1. CdTe, (110) plane strained biaxially by -1.5%, remaining dimensions unchanged: r2SCAN+D4 harmonic average of the effective mass of holes over crystal directions 0.213 m_e, E_strain 5.448 meV atom⁻¹, average of the two in-plane principal stresses (tension taken as positive) -1.525 GPa; vs experimental value: unstrained CdTe (F-43m): hole mass 0.72 m_e
2. trigonal PbSiGe₂ (112̄0) surface (P3m1), 8.3 Å slab: PBEsol E_vac − E_CBM 4.43 eV
3. trigonal HfSSe (P3m1), two-dimensional (2D) nanosheet, 1 monolayer: LDA cleavage energy Ecl 0.21 J/m²
4. orthorhombic BeAlF₅ (Cmc2₁): r2SCAN+rVV10 enthalpy of formation -3.73 eV per atom
5. tetragonal AgAl₂AsSe₂ (I4̄m2): r2SCAN+rVV10 phonon-renormalised electron mass (Fröhlich polaron) 0.205 m_e, effective mass of the large hole polaron 0.976 m_e, electron Fröhlich coupling constant α 0.31, large electron polaron binding energy 11.5 meV, Fröhlich coupling constant for holes 0.64, binding energy of the large hole polaron 24.0 meV
6. hexagonal USi₃O₉ (P6̄c2): r2SCAN+rVV10 volumetric mass density 3.67 g/cm³, crystal binding energy relative to isolated atoms 6.55 eV per atom
7. cubic SnPb₃Te₄ (Pm3̄m): PBEsol bulk modulus B0 46 GPa
8. hexagonal Lu₃RuAl₅ (P6̄2m): r²SCAN net spin moment 0.00 Bohr magnetons per atom
9. trigonal Ba₃(CN₂)₂Te (P3̄m1): r²SCAN volumetric mass density 4.14 g/cm³, decomposition energy (negative if stable) 48 meV atom⁻¹, crystal binding energy relative to isolated atoms 5.40 eV per atom
10. Pt2ZnSi (P63/mmc): r²SCAN calculated bandgap 0.00 eV
11. K2Pb2Se3 (I213): r2SCAN+rVV10 enthalpy of formation -0.93 eV per atom
12. tetragonal NaInTe₂ (I4̄2d): PBE enthalpy of formation -0.59 eV per atom
13. tetragonal V₄C₂N (P4₁22), compare: mixture: LDA volume in the local-density approximation 9.44 Å³/atom, energy of formation ΔEf (DFT-LDA) -0.884 eV per atom
14. monoclinic HfSi₂N₄ (Cc), point defect C_N (site 1 of 4), 1 out of 16: LDA (remark: doubtful) M_tot per cell 1 Bohr magnetons
15. rock salt SrS (Fm3̄m), under biaxial strain of +3.6% in the (001) plane: PET-MAD-S 1.6 (machine-learned potential) volume per atom 29.3 Å³/atom; vs experimental value: unstrained SrS (Fm-3m): volume 27.14 Å³/atom (diffraction)
16. monoclinic LaThN₂Br (C2/m): r2SCAN+rVV10 enthalpy of formation -2.08 eV per atom